Computed values

| Formula | Symmetry | System | Method | Remark | Cell volume per atom [Å^3/atom] | measured |
|---|---|---|---|---|---|---|
| PbZnNi$_{6}$ | P-6m2, No. 187 | - | PBEsol | - | 12.1 | - |
| YSc2Mg6 | P6/mmm | - | r2SCAN | - | 24.3 | - |
| YHSe | P-6m2 | - | r2SCAN | - | 16.7 | - |
| La21Fe8C12Sb7 | Fm-3m | - | r2SCAN | - | 23.5 | volume = 23.02 Å³/atom (293 K, diffraction) |
| ScZrP2 | R-3m | - | PBEsol | - | 17.9 | - |
| ordered Ba$_{0.5}$Sr$_{0.5}$TiO$_{3}$ | P4/mmm, No. 123 | - | r2SCAN | - | 12.4 | - |
| SnPbSeTe | Pmm2, No. 25 | (001) biaxial strain, ε = -1.2% | SOGGA | - | 28.8 | - |
| In$_{2}$CuCsBr$_{8}$ | R-3, No. 148 | - | r2SCAN+rVV10 | - | 31.6 | - |
| scheelite SrWO4 | I41/a | - | BEEF-vdW | - | 15.5 | - |
| Ru$_{3}$TaZr$_{2}$ | Cmmm, No. 65 | - | r2SCAN | - | 16.7 | - |
| NiRuY$_{2}$ | P4/mmm, No. 123 | - | HSE06 | - | 19.3 | - |
| Al$_{5}$Ta | P4/nmm, No. 129 | - | rev-vdW-DF2 | - | 16.1 | - |
| Zn$_{4}$AuZr | P6/mmm, No. 191 | - | r2SCAN | - | 16.0 | - |
| ordered NaMgAs$_{0.5}$P$_{0.5}$ | P-4m2, No. 115 | - | PET-OMAD-S (machine-learned potential) | - | 21.9 | - |
| Au$_{3}$GdO$_{6}$ | P6$_{3}$/mmc, No. 194 | - | r2SCAN | - | 15.6 | - |
| VTeS | R-3m, No. 166 | - | r2SCAN+rVV10 | - | 22.3 | - |
| cubic perovskite ZrPbO$_{3}$ | - | - | r2SCAN | - | 14.4 | ZrPbO3 (Pbam): volume = 14.25 Å³/atom (300 K, diffraction) |
| Ni$_{2}$MoNbTi$_{4}$ | P4/mmm, No. 123 | - | PBEsol | - | 14.5 | - |
| C15 Rh$_{2}$Ho | - | - | RPBE | - | 18.1 | volume = 17.06 Å³/atom (diffraction) |
| Sn$_{5}$MgN$_{4}$ | P2/m, No. 10 | - | r2SCAN+rVV10 | - | 16.0 | - |
| C$_{7}$H$_{8}$S | P2$_{1}$, No. 4 | (010) biaxial strain, ε = +3.6% | r2SCAN+D3(BJ) | - | 10.5 | - |
| Ta$_{2}$Mg$_{5}$Li$_{4}$O$_{12}$ | C2, No. 5 | - | r2SCAN | - | 9.7 | - |
| ordered Hf$_{0.25}$Zr$_{0.75}$O$_{2}$ | C2/m, No. 12 | - | r2SCAN | - | 12.8 | - |
| Ga$_{5}$N$_{2}$PAs$_{2}$ | R3m, No. 160 | - | r2SCAN | - | 17.4 | - |
| Cr$_{6}$O$_{11}$ | P-1, No. 2 | - | r2SCAN | - | 9.6 | - |
| PdBaP$_{2}$O$_{7}$ | Pnma, No. 62 | - | r2SCAN+rVV10 | - | 13.1 | - |
| WBi$_{6}$O$_{12}$ | R-3, No. 148 | - | PBEsol | - | 15.0 | - |
| K2Li2ThO4 | C2/m | - | MACE-MPA-0 (machine-learned potential) | - | 16.2 | - |
| Al5SiS4 | I4/m | - | r2SCAN | doubtful: this method may have relaxed the cell to another structure than the given one | 18.5 | - |
| Al$_{3}$Mn$_{2}$Hf$_{2}$ | P6/mmm, No. 191 | - | r2SCAN+rVV10 | not the ground state | 16.9 | - |
| double perovskite WCa$_{3}$O$_{6}$ | - | - | rev-vdW-DF2 | - | 12.9 | volume = 12.91 Å³/atom (diffraction) |
| CdTlRbF$_{4}$ | I4mm, No. 107 | - | r2SCAN | - | 19.1 | - |